{"formula": "Sr3Cu2Zn2As4 (strontium copper zinc arsenide)", "sg": "P-3m1, #164", "xc": "r²SCAN", "vib. entropy (50 K) [J/(mol K)]": 46, "vib. entropy (100 K) [J/(mol K)]": 152, "vib. entropy (200 K) [J/(mol K)]": 311, "vib. entropy (298 K) [J/(mol K)]": 415, "vib. entropy (600 K) [J/(mol K)]": 603, "vib. entropy (1000 K) [J/(mol K)]": 741}
{"formula": "BaLaTe4 (barium lanthanum telluride)", "sg": "C2/m, #12", "xc": "r²SCAN+rVV10", "ΔE_hull [meV per atom]": 36, "cohesive energy E_c [eV atom⁻¹]": 4.25, "total DOS at the Fermi energy [per eV per atom]": 0.36, "band-structure Sommerfeld coefficient γ_band [mJ/(mol K²)]": 5.10, "density ρ [g cm⁻³]": 6.05, "formation energy per atom including spin-orbit coupling [eV atom⁻¹]": -1.504}
{"formula": "Mg2CdSeS2", "sg": "Cmc21", "xc": "r²SCAN+rVV10", "constant-volume heat capacity at 50 K [J/(mol K)]": 39.6, "constant-volume heat capacity at 100 K [J/(mol K)]": 79.8, "constant-volume heat capacity at 200 K [J/(mol K)]": 121.2, "constant-volume heat capacity at 298 K [J/(mol K)]": 135.6, "constant-volume heat capacity at 600 K [J/(mol K)]": 145.8, "constant-volume heat capacity at 1000 K [J/(mol K)]": 148.2}
{"formula": "Ti5B6 (titanium boride)", "sg": "Cmmm, #65", "xc": "r²SCAN, quasi-harmonic to first order, at constant pressure, with the electrons' part, if any", "C_p(300 K) from r2SCAN [J/(mol K)]": 190}
{"formula": "YSc9Zr2", "sg": "P4/mmm", "xc": "r²SCAN", "ΔE_hull [meV per atom]": 81, "cohesive energy E_c [eV atom⁻¹]": 4.24, "total DOS at the Fermi energy [per eV per atom]": 0.85, "band-structure Sommerfeld coefficient γ_band [mJ/(mol K²)]": 24.0, "density ρ [g cm⁻³]": 3.68}
{"formula": "Cr2B (chromium boride)", "sg": "I4/mcm, #140", "observed": "Cr2B (Fddd): Sommerfeld coefficient = 11.1 mJ/(mol K²) (from 2 to 10 K, from the heat capacity, on a polycrystal)", "xc": "r²SCAN+DMFT at 600 K with a fixed double counting", "smaller of the magnetic-ion shares of the valence and conduction band edge states in DMFT, taken as 0 when no gap exists or a wide band sets it [%]": 0.00, "electronic heat capacity coefficient by DMFT [mJ/(mol K²)]": 6.36}
{"formula": "perrierite-type Sr4Ti5Si4O22", "sg": "C2/m, #12", "xc": "r²SCAN", "vib. entropy (50 K) [J/(mol K)]": 35, "vib. entropy (100 K) [J/(mol K)]": 140, "vib. entropy (200 K) [J/(mol K)]": 388, "vib. entropy (298 K) [J/(mol K)]": 609, "vib. entropy (600 K) [J/(mol K)]": 1106, "vib. entropy (1000 K) [J/(mol K)]": 1522}
{"formula": "Pd5Te (palladium telluride)", "sg": "Cmmm, #65", "xc": "r²SCAN", "ΔE_hull [meV per atom]": 46, "cohesive energy E_c [eV atom⁻¹]": 3.96, "total DOS at the Fermi energy [per eV per atom]": 0.61, "band-structure Sommerfeld coefficient γ_band [mJ/(mol K²)]": 8.64, "density ρ [g cm⁻³]": 11.42, "formation energy per atom including spin-orbit coupling [eV atom⁻¹]": -0.154}
{"formula": "VMo4", "sg": "R-3m", "xc": "PBEsol+DMFT", "coefficient of the T-linear term in the electronic heat capacity [mJ/(mol K²)]": 6.915}
{"formula": "CaBi2O6 (calcium bismuth oxide)", "sg": "P-31m, #162", "xc": "r²SCAN", "vib. entropy (50 K) [J/(mol K)]": 18.0, "vib. entropy (100 K) [J/(mol K)]": 55.8, "vib. entropy (200 K) [J/(mol K)]": 132.3, "vib. entropy (298 K) [J/(mol K)]": 196.2, "vib. entropy (600 K) [J/(mol K)]": 333.9, "vib. entropy (1000 K) [J/(mol K)]": 444.6}
{"formula": "intermetallic Sr2Ag5Al5", "sg": "Amm2, #38", "xc": "r²SCAN", "ΔE_hull [meV per atom]": 0.0, "cohesive energy E_c [eV atom⁻¹]": 3.28, "total DOS at the Fermi energy [per eV per atom]": 0.30, "band-structure Sommerfeld coefficient γ_band [mJ/(mol K²)]": 8.4, "density ρ [g cm⁻³]": 5.55}
{"formula": "α2-Ti3Al", "xc": "PBEsol+DMFT", "coefficient of the T-linear term in the electronic heat capacity [mJ/(mol K²)]": 7.792}